{"formula": "CdYb2S4 (spinel, Fd-3m, Z = 8)", "source": "lab-measured", "conventional cell volume": "1346 Å³, or 24.03 Å³ per atom"}
{"formula": "SrTe (cF8, Fm-3m, 8 atoms per cell)", "source": "lab-measured", "conventional cell volume": "295.4 Å³, or 36.93 Å³ per atom"}
{"formula": "CdAl2Se4 (defect chalcopyrite, I-4, 14 atoms per cell, 298 K)", "source": "lab-measured", "conventional cell volume": "352.7 Å³, or 25.20 Å³ per atom"}
{"formula": "H6PtN2Cl2 (P4/mnc, 44 atoms per cell, 293 K, diffraction)", "source": "lab-measured", "conventional cell volume": "520.6 Å³, or 11.83 Å³ per atom"}
{"formula": "Cs2PtCl6 (cubic, Fm-3m, 36 atoms per cell)", "source": "lab-measured", "conventional cell volume": "1066 Å³, or 29.61 Å³ per atom"}
{"formula": "LaGa6Pd (P4/mmm, 8 atoms per cell, single crystal, single-crystal X-ray diffraction)", "source": "lab-measured", "conventional cell volume": "151.7 Å³, or 18.97 Å³ per atom"}